Computed values

## Pt (Fm-3m)
PET-OMat-S (machine-learned potential) results
mean atomic volume: 16 Å^3/atom
experiment: volume 15.08 Å³/atom (diffraction)

## monoclinic Ca3Zn2Si2 (#12)
r²SCAN results
mean atomic volume: 23 Å^3/atom

## monoclinic PtI2Br (#15)
r²SCAN results
mean atomic volume: 33 Å^3/atom

## Hf4TaIn3 (I4/mmm)
r²SCAN results
mean atomic volume: 21 Å^3/atom

## trigonal SiC (silicon carbide) (#156)
LDA results
mean atomic volume: 10 Å^3/atom
experiment: SiC (27-layer polytype, R3m): volume 10.34 Å³/atom (diffraction)

## monoclinic CsRb(NO3)2 (#15)
r²SCAN results
mean atomic volume: 20 Å^3/atom

## monoclinic Sn2HfF8 (#12)
SCAN+rVV10 results
remark: doubtful: it relaxed to a cell whose proportions differ from the given one's by over 8%
mean atomic volume: 16 Å^3/atom

## trigonal In2SnSTe2 (#156)
r²SCAN results
mean atomic volume: 29 Å^3/atom

## rhombohedral LaFClI (#160), (0001) plane strained biaxially by +0.75%
rVV10 results
mean atomic volume: 28 Å^3/atom

## MgCN2 (R-3m), +0.5% uniaxial strain along [0001]
CHGNet 0.3.0 (machine-learned potential) results
mean atomic volume: 11 Å^3/atom

## orthorhombic RbAuPo (#51)
r²SCAN+rVV10 results
mean atomic volume: 37 Å^3/atom

## monoclinic La2Si2O7 (lanthanum disilicate) (#12)
GGA-PBEsol results
mean atomic volume: 15 Å^3/atom
experiment: La2Si2O7 (P-1): volume 13.17 Å³/atom (diffraction)

## LaAuO3 (Pm-3m)
GGA-PBEsol results
mean atomic volume: 14 Å^3/atom
experiment: LaAuO3 (Pbcm): volume 15.02 Å³/atom (diffraction)

## trigonal RbAgMn2Br8 (#147)
r²SCAN+U+rVV10 results
mean atomic volume: 30 Å^3/atom

## orthorhombic Ba2CaZnO4 (#65)
r²SCAN results
mean atomic volume: 18 Å^3/atom

## orthorhombic LaMgCu5 (#62)
r²SCAN results
mean atomic volume: 16 Å^3/atom

## rhombohedral In4Ga3As6Sb (#160)
SevenNet-l3i5 (machine-learned potential) results
mean atomic volume: 28 Å^3/atom

## monoclinic Y3ZrTi2N6 (#12)
PET-OMAD-S (machine-learned potential) results
mean atomic volume: 12 Å^3/atom

## orthorhombic La2MgSnTe6 (#25)
r²SCAN+rVV10 results
mean atomic volume: 32 Å^3/atom

## Y3CuZn2 (P4/mmm)
r²SCAN results
mean atomic volume: 22 Å^3/atom

## tetragonal MgRh2Zn2 (#127)
r²SCAN results
mean atomic volume: 15 Å^3/atom

## orthorhombic La2Rh3Ir2B4 (#69)
r²SCAN results
mean atomic volume: 14 Å^3/atom

## orthorhombic Sc6Rh2Zn (#71)
r²SCAN results
mean atomic volume: 20 Å^3/atom

## tetragonal GdCoPb5 (#123), (001) plane strained biaxially by +1%
HSE results
mean atomic volume: 28 Å^3/atom

## orthorhombic Al5PAs3Sb (#21), C2 ordering, 40% unlike pairs
r²SCAN results
mean atomic volume: 24 Å^3/atom

## hexagonal Mg2RuAl3 (#194)
r²SCAN results
mean atomic volume: 17 Å^3/atom

## rhombohedral In6AlAs6Sb (#160)
PET-MAD-S 1.6 (machine-learned potential) results
mean atomic volume: 28 Å^3/atom

## Ta2NiMo6 (C2/m)
HSE results
mean atomic volume: 16 Å^3/atom

## Ti2IrSi2 (Immm)
PET-MAD-S 1.6 (machine-learned potential) results
mean atomic volume: 15 Å^3/atom

## rhombohedral Rb2PbTiO4 (#160)
r²SCAN results
mean atomic volume: 23 Å^3/atom

## monoclinic Sr2IrO5 (#14)
HSE results
mean atomic volume: 14 Å^3/atom

## cubic InNbF6 (#225)
r²SCAN results
mean atomic volume: 26 Å^3/atom